When rhombohedral Au6 Ho1 [R-3] is calculated with vdW-DF3-opt2, the mean atomic volume is 18.4 Å3/atom. We ran r2SCAN meta-GGA on orthorhombic Pt1 Rh1 V1 [Cmmm] and found that its modulus of rigidity is 140.4 GPa and its Young modulus is 353 GPa. We ran r2SCAN+rVV10 on trigonal F6 Ni1 Zn1 [P-31c] and found that its mean atomic volume is 12.2 Å3/atom. When ScInN2 [R3m] is calculated with PET-MAD-S 1.6 (machine-learned potential), the wavenumber of the lowest-lying optical phonon at the Brillouin zone centre (negative if imaginary) is 108.3 1/cm, the mean phonon thermal conductivity κ_ph at a temperature of 300 K is 62.51 W/m-K, the phonon thermal conductivity perpendicular to the c-axis at 300 K is 72.25 W/m-K, the c-axis lattice thermal conductivity at 300 K is 43.04 W/m-K and the mean phonon thermal conductivity κ_ph at 300 K, excluding phonon-isotope scattering is 62.82 W/m-K. We ran HSE06@PBE on fluorite CdF2 [Fm-3m] (at 5 GPa) and found that its calculated smallest direct gap is 5.723 eV. Experimentally, CdF2 (Fm-3m) at ambient pressure has a smallest direct gap of 8.4 eV. When α-TeO2 [P41212] is calculated with r2SCAN+rVV10 (remark: without LO-TO splitting), the highest phonon wavenumber at q = 0 (without LO–TO splitting) is 776 1/cm. Measurements on TeO2 (P41212) find a highest zone-centre phonon of 784 cm⁻¹ (alpha-TeO2 tetragonal, single crystal, polarized Raman). We ran r2SCAN meta-GGA on hexagonal Pd1 Tl1 Yb1 [P-62m] and found that its crystallographic density D_x is 11.98 g/cm^3, its energy relative to the most stable decomposition products is -47 meV atom⁻¹, its cohesive energy of the solid is 3.41 eV atom⁻¹ and its density of states at the Fermi energy is 0.82 per eV per atom. When Ag4TeSe3S4 [P1] is calculated with DFT (PBEsol), the ΔE_f is 0.02 eV atom⁻¹. When alpha-Ti [P63/mmc] (-3.6% biaxial strain in the (0001) plane) is calculated with PET-OMAD-S (machine-learned potential), the energy difference ΔE with respect to the unstrained lattice is 25.47 meV atom⁻¹ and the average of the two in-plane principal stresses (tension taken as positive) is -6.982 GPa. We ran r2SCAN meta-GGA on tetragonal F7 K3 Mg2 [I4/mmm] and found that its crystallographic density D_x is 2.99 g/cm^3, its energy relative to the most stable decomposition products is 0 meV atom⁻¹ and its cohesive energy of the solid is 4.48 eV atom⁻¹. When hexagonal Au3 Cs1 [P6/mmm] is calculated with DFT (PBE), the net magnetization is 0.00 Bohr magnetons per atom. We ran r2SCAN meta-GGA on cubic Al1 Be1 Ni2 [Fm-3m] and found that its modulus of rigidity is 56 GPa and its Young modulus is 152 GPa. When rhombohedral Y3CHSe2 [R3m] is calculated with r2SCAN meta-GGA, the crystallographic density D_x is 5.54 g/cm^3, the energy relative to the most stable decomposition products is 10 meV atom⁻¹ and the cohesive energy of the solid is 5.42 eV atom⁻¹. When hexagonal CdS (at 4 gigapascals) is calculated with HSE06@PBE, the calculated smallest direct gap is 2.259 eV. Measurements on CdS (P63mc) at ambient pressure find a band gap of 2.4 eV (295 K). When monoclinic Br1 Na1 O2 Tl4 [C2/c] is calculated with r2SCAN+rVV10, the modulus of rigidity is 9 GPa and the Young modulus is 23 GPa. We ran DFT-LDA on cubic CaZrF6 (compare: mixture) and found that its V_LDA is 18.49 Å3/atom and its E_f (LDA) is -4.028 eV atom⁻¹. We ran PBE+D3(BJ) on a sheet of monoclinic Hf3 S8 Zr1 [P2/m] (2L) and found that its cleavage energy is 0.42 J m-2. We ran r2SCAN linear response, Monte Carlo on CrS [C2/c] and found that its AFM transition temperature T_N from linear-response J_ij is 498 K. When it is measured, the Néel temperature is 460 K (monoclinic). When tetragonal Ni1 O4 Rb3 [I-42m] is calculated with r2SCAN meta-GGA, the calculated smallest valence-to-conduction band separation at the same k-point is 0.72 eV. When tetragonal Mn4 Ni1 Pd1 Rh2 [P4/mmm] is calculated with r2SCAN meta-GGA, the crystallographic density D_x is 8.82 g/cm^3, the energy relative to the most stable decomposition products is 15 meV atom⁻¹, the cohesive energy of the solid is 4.48 eV atom⁻¹ and the density of states at the Fermi energy is 0.30 per eV per atom. We ran PET-OMAD-S+D3(BJ) (machine-learned potential) on fluorite-type BaCl2 and found that its Hill-averaged shear modulus G_H is 8.00 GPa, its Hill-averaged Young's modulus is 22.34 GPa, its elastic constant C11 is 53.16 GPa, its elastic constant C12 is 26.87 GPa, its elastic constant C44 is 5.68 GPa and its Hill-averaged Poisson ratio is 0.396. We ran DFT (PBE) on BaPbSn2O6 [Amm2] (-0.5% biaxial strain in the (001) plane) (remark: doubtful) and found that its hole effective mass (harmonic mean over directions) is 1.401 m_e. When NiSiP2 [P-1] is calculated with DFT (PBE), the mean atomic volume is 15.2 Å3/atom. When orthorhombic SiP is calculated with an optimally tuned hybrid (PBE-based), the excess of the minimum direct energy gap over E_g as predicted by the optimally tuned hybrid is 0.12 eV, the SR exact-exchange weight from optimal tuning is 21.8 % and the spatial spread of the Wannier orbital on which the hybrid functional is tuned is 3.02 Å².